Calculations on GaZrMg$_2$ (space group P4/mmm) with r²SCAN yield an electric field gradient (EFG) V$_{zz}$ at magnesium nuclei of 1.65 ×10²¹ V/m², an electric field gradient asymmetry η at the magnesium nucleus of 0.53, an absolute value of the nuclear quadrupole coupling constant of magnesium of 7.92 MHz, a max. NQR freq. (Mg) of 2.27 MHz, an electric field gradient (EFG) V$_{zz}$ at zirconium nuclei of 3.20 ×10²¹ V/m² and an electric field gradient asymmetry η at the zirconium nucleus of 0.00.
Calculations on a film of MgPd(100) on BaMg$_2$Bi$_2$(10$\bar{1}$1) with r2SCAN+rVV10 (remark: this method failed a lab check: work of separation) yield a W$_{sep}$ of 1.67 J m-2.
Calculations on Ga$_2$PtSc (space group Cmcm) with r²SCAN yield an average volume of scandium atoms by Bader partitioning of 11.4 Å³, an average volume of platinum atoms by Bader partitioning of 24.3 Å³ and an average volume of gallium atoms by Bader partitioning of 15.9 Å³.
With an index that was given by hand, we obtain for SnIrNb (space group F$\bar{4}$3m) (gap: HSE06, wavelength: 365, period: 100, width: 30, height: 150) (remark: a lower bound, with an index that was given by hand) a wire-grid extinction ratio (ER) at λ = 365 nm of 67.6 dB.
Calculations on tungsten phosphide (space group I4$_1$/amd) with MACE-MPA-0 (machine-learned potential) yield a volume per atom of 15.0 Å^3/atom. When WP (Pnma) is measured, the volume is 14.39 Å³/atom (diffraction).
With r2SCAN+rVV10, we obtain for ZnSnSb$_2$(100) grown on ZnTe(100), fit 2 (remark: not checked against measurements) a VBO (film relative to the substrate) of 0.43 eV and a CBO (film relative to the substrate) of -1.09 eV.
With r2SCAN+rVV10, we obtain for La$_2$PI$_2$ (space group P$\bar{3}$m1) a shear modulus of elasticity of 15.0 GPa, a Young's modulus of elasticity of 38.1 GPa, a ν of 0.27, a crystallographic density D$_x$ of 5.29 g/cm3, a bulk modulus of 26.3 GPa and a universal anisotropy factor A$_U$ of 1.0.
With r2SCAN+rVV10 with HSE06 band edges, we obtain for a VNi$_3$(001) contact on cubic LaAlO$_3$(100), fit 2 (remark: this method failed a lab check: a barrier's change between two metals on one substrate) an n-type Schottky barrier height of 0.870 eV and a p-type Schottky barrier height of 4.00 eV.